Computed values

- YCo3B2 in P6/mmm: DFT-r2SCAN average volume per atom 11 Å³ per atom; vs experimental value: volume = 11.11 Å³/atom (diffraction)
- RbNa2Bi in Pmmn: r²SCAN+rVV10 E(VB) − E(VB−1) 0.00 eV
- Rb2C3O3N3H in Cmcm: DFT-r2SCAN c-axis hole mass mh,c 7.2 m₀, mh* (∥ a) 10 m₀, hole effective mass along the b axis 13 m₀
- Ti2MoSn in P4/mmm: DFT-r2SCAN Ti-site Vzz -1.25 ×10²¹ V/m², (Vxx − Vyy)/Vzz at the Ti site 0.00, Ti quadrupolar coupling constant CQ (absolute value) 7.48 MHz, highest-frequency Ti NQR line 1.60 MHz, Mo-site Vzz 9.63 ×10²¹ V/m², (Vxx − Vyy)/Vzz at the Mo site 0.00
- rocksalt SrSe in Fm-3m: revPBE (remark: of the electrons alone, at long wavelengths) index of refraction (n) 2.24, birefringence 0.000; vs experimental value: refractive index = 2.22 (at 589 nm)
- CdInGaSiAs4 in I-4: PBEsol0 formation energy referenced to the I-42m phases of CdIn2SiAs4 and CdGa2SiAs4 -1.679 meV/atom
- Sc4PtCu2Ga in R-3m: DFT-r2SCAN bulk modulus 106 GPa
- AgPb5Br12 in C2/m: r²SCAN+rVV10 CBM effective mass 27.00 m₀
- 1T-PtS2: rev-vdW-DF2 computed minimum vertical band gap 0.644 eV
- Mg2ZnSeS2 in Cmc2_1: DFT-r2SCAN root-mean-square displacement of magnesium atoms along a at 298 K 0.112 angstrom, Mg rms displacement from equilibrium along b, ⟨u_b²⟩^(1/2), at 298 K 0.110 angstrom, rms displacement of Mg along c at 298 K 0.116 angstrom, root-mean-square displacement of zinc atoms along a at 298 K 0.110 angstrom, Zn rms displacement from equilibrium along b, ⟨u_b²⟩^(1/2), at 298 K 0.113 angstrom, rms displacement of Zn along c at 298 K 0.116 angstrom
- Cu2CdSiTe2S2(110) slab in C2, terminated by a half layer of Cd over Te, from the bulk band edges: DFT-HSE06 surface ionization potential 5.1 eV
- Ca3Cu2O4Br2 in I4/mmm: r²SCAN+U+rVV10 maximum local spin magnetic moment μ_spin within a sphere 0.57 Bohr magnetons